DFT results

formula & symmetry & system & theory & volume [Å³ per atom] & measured \\
\hline
Ta$_5$Nb$_3$Mn$_4$In$_4$ & I4mm, #107 & at 7.5 GPa & vdW-DF2 & 17 & - \\
thallium(I) nitrate-II & - & - & r2SCAN meta-GGA & 15 & TlNO3 (Pnma): volume = 15.61 Å³/atom (300 K, diffraction) \\
Hf$_2$ZrCo$_9$ & R$\bar{3}$m, #166 & - & PET-OMat-S (machine-learned potential) & 13 & - \\
CH$_4$As$_2$O & P$\bar{4}$2$_1$m, #113 & at 3 GPa & r2SCAN+D3(BJ) & 13 & - \\
Ba$_3$W$_2$O$_9$ & R$\bar{3}$m, #166 & at 6 GPa & HSE06 hybrid DFT & 13 & Ba3W2O9 (R-3c) at ambient pressure: volume = 14.77 Å³/atom (diffraction) \\
Hf$_2$Ta$_2$AlC$_3$ & P6$_3$/mmc, #194 & - & r2SCAN meta-GGA & 13 & - \\
Tl$_2$GeO$_3$ & Aem2, #39 & - & r2SCAN meta-GGA & 19 & - \\
Ba$_5$Ru$_2$O$_9$Cl$_2$ & P6$_3$/mmc, #194 & - & r2SCAN meta-GGA & 21 & volume = 20.60 Å³/atom (diffraction) \\
Hf$_2$MoIn & P4/mmm, #123 & - & DFT (PBEsol) & 19 & - \\
Bi2Ga4O9 & Pbam & - & vdW-DF-cx & 13 & volume = 12.96 Å³/atom (diffraction) \\
AlInSi2O6 & P312 & - & HSE06+D3 & 13 & - \\
MnPt$_6$Ni$_5$ & Immm, #71 & - & r2SCAN meta-GGA & 13 & - \\
barium hexaboride & Pm$\bar{3}$m, #221 & - & B3LYP & 11 & volume = 11.11 Å³/atom (diffraction) \\
Co$_4$IrPt & P4/mmm, #123 & - & r2SCAN meta-GGA & 12 & - \\
ScTi2In & Cmcm & - & r2SCAN meta-GGA & 20 & - \\
PdAuSi & F$\bar{4}$3m, #216 & - & r2SCAN meta-GGA & 17 & - \\
AuNiSn & P-62m & +0.8% biaxial strain in the (11-20) plane & DFT (PBEsol) & 17 & - \\
Mg2HgZn2Se5 & I-4m2 & at 1 GPa & DFT (PBEsol) & 25 & - \\
CsYbGaS$_3$ & Cmcm, #63 & - & r2SCAN+rVV10 & 27 & - \\
La$_{17}$Al$_4$Ge$_9$N$_{33}$ & F$\bar{4}$3m, #216 & - & r2SCAN meta-GGA & 15 & - \\
Bi$_4$As$_2$Te$_3$ & P$\bar{3}$m1, #164 & - & HSE06+D3 & 31 & - \\
Zr4NiGe & P4/mcc & - & r2SCAN meta-GGA & 19 & - \\
Ho$_3$S$_4$ & Cmmm, #65 & - & r2SCAN meta-GGA & 23 & - \\
CoAu$_5$In$_2$Bi$_2$ & P3m1, #156 & at 0.5 GPa & r2SCAN meta-GGA & 22 & - \\
ordered SnSe$_{0.5}$Te$_{0.5}$ & Pmm2, #25 & - & SCAN & 30 & - \\
SrPd$_{12}$ & I4/mmm, #139 & - & r2SCAN meta-GGA & 17 & - \\
TiTa$_4$S$_{10}$ & P$\bar{1}$, #2 & - & r2SCAN meta-GGA & 20 & - \\
Ca6PtAu5 & Cmmm & - & r2SCAN meta-GGA & 23 & - \\
CaYAgZn & F$\bar{4}$3m, #216 & - & PET-MAD-S 1.6 (machine-learned potential) & 24 & - \\
Tl3TaS4 & I-43m & - & AM05 & 28 & volume = 28.20 Å³/atom (diffraction) \\
CaRhIr$_2$Ga$_4$ & R$\bar{3}$m, #166 & - & r2SCAN meta-GGA & 17 & - \\
K$_4$SnPb$_3$Br$_{12}$ & I4/m, #87 & - & HSE06 hybrid DFT & 39 & - \\